First-principles data

| crystal | symmetry | system | theory | remark | volume per atom [Å^3/atom] | observed |
|---|---|---|---|---|---|---|
| rubidium potassium cerium chloride RbKCeCl6 | P-31c | - | r2SCAN+rVV10 | - | 35 | - |
| CoNi4Ru3 | Cmm2 | - | PET-OMat-S (machine-learned potential) | - | 12 | - |
| Ba2MgZnBi4 | I-4m2 | - | r2SCAN+rVV10 | - | 33 | - |
| ZnHg4STe4 | Imm2 | - | r2SCANh | - | 32 | - |
| intermetallic Mg3Pd2Ga7 | R-3m | - | r²SCAN | - | 17 | - |
| C12H16NiO2S8 | P-1 | - | r2SCAN+rVV10 | - | 12 | volume = 12.35 Å³/atom (150 K, diffraction) |
| MnFe | R-3m | - | r²SCAN | - | 13 | - |
| intermetallic LaZnGa2 | Pnma | - | r²SCAN | - | 21 | - |
| Hg(OH)F | P212121 | - | r²SCAN | - | 13 | volume = 12.59 Å³/atom (diffraction) |
| ZrSnSe2S2 | C2 | SL with (m, n) = (1, 1) | PET-OMat-S (machine-learned potential) | - | 33 | - |
| scandium hafnium arsenide Sc2HfAs2 | P4/mbm | - | r²SCAN | - | 19 | - |
| cesium actinium plutonium sulfide Cs2AcPuS4 | P2/m | - | r2SCAN+rVV10 | - | 32 | - |
| vanadium molybdenum oxide V2MoO8 | Cmm2 | -1.5% [100] uniaxial strain | PBEsol | - | 13 | unstrained V2MoO8 (Cmm2): volume = 13.18 Å³/atom (diffraction) |
| Mn23C6 | Fm-3m | at 1.5 GPa | PBEsol | doubtful | 9 | Mn23C6 (Fm-3m) at ambient pressure: volume = 10.25 Å³/atom (298 K, diffraction) |
| intermetallic VNb9 | P4/mmm | - | r²SCAN | - | 18 | - |
| lanthanum indium silicide La2InSi2 | C2/m | - | r²SCAN | - | 26 | - |
| intermetallic Sc2Co3Ir | R-3m | - | r²SCAN | - | 15 | - |
| intermetallic WRu2Ni | P4/mmm | - | MACE-MPA-0 (machine-learned potential) | - | 14 | - |
| intermetallic Sr10MgCd | I4/mmm | - | r²SCAN | - | 49 | - |
| intermetallic Cs4RbKBi2 | P-62m | - | HSE06 | - | 55 | - |
| intermetallic Mg4NiPd2 | R-3m | - | r²SCAN | - | 17 | - |
| Mn3O4F2 | P2_1/c | - | r2SCAN+U | - | 10 | - |
| SnPb4SeTe4 | C2/m | - | GAM | - | 37 | - |
| ZrGeO4 | P4/nbm | +2% (001) biaxial strain | HSE06 | - | 11 | unstrained ZrGeO4 (I41/a): volume = 10.41 Å³/atom (diffraction) |
| La4Ni3O10 | Cmce | - | vdW-DF2 | - | 13 | volume = 12.16 Å³/atom (diffraction) |
| lithium zinc tin telluride Li2ZnSnTe4 | I-42m | - | r2SCAN+rVV10 | - | 31 | - |
| rhenium iron boride ReFeB2 | Amm2 | - | PBEsol | - | 9 | - |
| intermetallic La2Pd2Al | C2/c | - | r²SCAN | - | 23 | - |
| EuNi(OH)2Cl2 | P3m1 | - | r2SCAN+U+rVV10 | - | 15 | - |
| Cd3Hg2Se5 | I-4m2 | -1% uniaxial strain along [100] | HSE12 | - | 29 | - |
| La3Mg2TaO9 | P21/c | - | r²SCAN | - | 13 | - |
| indium aluminum selenide InAlSe3 | C2/m | at a pressure of 1.5 GPa | r2SCAN+D3(BJ) | - | 25 | - |